Q: What does r2SCAN+rVV10 give for rhombohedral Mg6Sb5 [R-3c]?
A: The atomic volume is 28.1 Å³ per atom.

Q: What does r²SCAN give for hexagonal ScSe [P63/mmc]?
A: The atomic volume is 20.6 Å³ per atom.
Experiment gives ScSe (Fm-3m) a volume of 20.09 Å³/atom (diffraction).